DFT results

r²SCAN+rVV10 gives SrPbI$_{4}$ [P2/c] a formation enthalpy of -1.29 eV/atom.
GGA-PBEsol gives body-centered tetragonal indium metal a compression modulus of 44 GPa. Experimentally, it has a bulk modulus of 41.1 GPa (tetragonal, 298 K).
VASP (HSE06 single points, Freysoldt) gives polar HfO$_{2}$ with an O$_{3c}$ vacancy next to Ti (Δμ(O) = −2 eV) a vertical trap depth of the first electron of 3.84 eV and a binding energy E$_{bind}$ of 0.463 eV.
r²SCAN+rVV10 gives CsSn$_{2}$IBr$_{4}$ [I4/mcm] a magnetic moment per atom of 0.00 μ_B/atom.
GGA-PBE gives Tl$_{10}$SeI$_{8}$ [P31m] a theoretical minimum direct energy gap of 1.85 eV.
r²SCAN+rVV10 gives Ac$_{2}$O$_{2}$Te [I4/mmm] an average volume per atom of 24.3 A^3/atom.
r²SCAN+rVV10 predicts that Ga$_{2}$Se$_{2}$S [Imm2] has a magnetic moment per atom of 0.00 μ_B/atom.
GGA-PBE gives NaCl-type rubidium bromide a stiffness matrix element C44 of 4.19 GPa, a ν (Hill average) of 0.274, an aggregate compressional wave velocity V$_{P}$ of 2.530 km/s, an aggregate shear-wave velocity V$_{S}$ of 1.413 km/s and an elastic-constant Debye temperature T$_{D}$ of 133.5 K. As measured, it has a C44 of 3.84 GPa (300 K), a Poisson's ratio of 0.29 (polycrystal, 298 K), a longitudinal speed of sound of 2.58 km/s (B1, polycrystal), a transverse speed of sound of 1.4 km/s (at 298 K) and a Debye temperature of 131 K (calorimetric, low-temperature limit).
r²SCAN+U gives LiNiF$_{4}$ [P1] an average volume per atom of 9.8 A^3/atom.
r²SCAN gives MnP-type FeP [Pnma] (no spin) a formation enthalpy of -0.37 eV/atom. Measurements on FeP (Pnma) find a formation enthalpy of -30 kcal/mol (298 K).
r²SCAN, of the electrons alone, at long wavelengths predicts that Pb$_{2}$ThS$_{4}$ [I$\bar{4}$2d] has a Δn of 0.082 and an index of refraction of 3.246.
GGA-PBE gives TlTi$_{5}$Se$_{8}$ [C2/m] (at 3 GPa) a maximum distance from Tl to its first-shell neighbors of 3.518 Å and a relative volume change of -5.012 %.
CHGNet 0.3.0 (machine-learned potential) gives technetium mononitride [P6$_{3}$/mmc] (+2.4% biaxial strain in the (0001) plane, other dimensions held) an elastic strain energy of 19.52 meV atom⁻¹ and an average in-plane stress (tensile positive) of 12.68 GPa.
r²SCAN gives TlAg$_{3}$O$_{3}$ [P$\bar{6}$2m] a magnetic moment per atom of 0.00 μ_B/atom.
r²SCAN gives Cl$_{2}$·H$_{2}$O [P2$_{1}$] a magnetic moment per atom of 0.00 μ_B/atom.
r²SCAN+rVV10 gives Ta3Ni4Ga5 [P-43m] an average volume per atom of 15.3 A^3/atom.
r²SCAN+D4 gives VClOF$_{6}$ [Pm] a density of 2.66 g/cm^3 and an energy relative to competing phases of 172 meV atom⁻¹.
r²SCAN+rVV10 predicts that the Ti$_{2}$OsAu$_{2}$(001) surface [I4/mmm] has an electron work function of 5.13 eV.
VASP (PBE+U) gives Ga$_{30}$In$_{6}$N$_{36}$:Sr a trap energy E$_{T}$ − E$_{V}$ of 0.8708 eV, a log₁₀ of the hole capture coefficient C$_{p}$ of -6.70 cm³/s, a peak temperature in the DLTS spectrum of 398 K and an energy of the luminescence band of 1.20 eV.
PET-OMAD-S (machine-learned potential) gives Mo$_{2}$AsSb [P$\bar{6}$m2] a lowest zone-center optical phonon frequency (negative if imaginary) of 151.9 cm-1.
r²SCAN+rVV10 predicts that KTiF3 [I4/mcm] (remark: the magnetic order is undecided) has a largest atomic magnetic moment of 1.35 μ_B and a magnetic polarization J of 0.00 T.
r²SCAN+rVV10 gives InTaO$_{3}$ [R$\bar{3}$] a theoretical band-gap energy of 0.91 eV.
r²SCAN+rVV10 predicts that RaBe$_{2}$O$_{3}$ [R3] has a density of 6.31 g/cm^3, an energy relative to competing phases of 13 meV atom⁻¹ and an atomization energy per atom of 5.87 eV/atom.
r²SCAN predicts that Ba$_{3}$LaCu$_{8}$P$_{15}$ [C2/c] has a formation enthalpy of -0.62 eV/atom.
HSE06+D3 gives lutetium triiodide [R$\bar{3}$] a magnetic moment per atom of 0.00 μ_B/atom.
r²SCAN+U gives DyYFe$_{2}$O$_{6}$ [Pmc2$_{1}$] (remark: 4f moments left out) a magnetic moment per atom of 0.00 μ_B/atom.
HSE predicts that BiHgO3 [R3] has a theoretical minimum direct energy gap of 2.13 eV.
r²SCAN gives ReFeB [Pnma] an average volume per atom of 10.3 A^3/atom.
PET-MAD-S 1.6+D3(BJ) (machine-learned potential) gives aluminium nitride (+1% biaxial strain in the (0001) plane) an elastic strain energy of 2.818 meV atom⁻¹ and an average in-plane stress (tensile positive) of 4.297 GPa.
HSE gives PtSn$_{3}$S$_{2}$ [R32] a theoretical band-gap energy of 0.00 eV.
r²SCAN gives copper aluminum dioxide [P6$_{3}$/mmc] (on the lattice of CuGaO2) a theoretical band-gap energy of 1.97 eV.
r²SCAN gives Zr$_{3}$Be$_{4}$Te [P$\bar{6}$m2] a density of 5.57 g/cm^3, an atomization energy per atom of 4.75 eV/atom and a total DOS at the Fermi energy of 0.344 per eV per atom.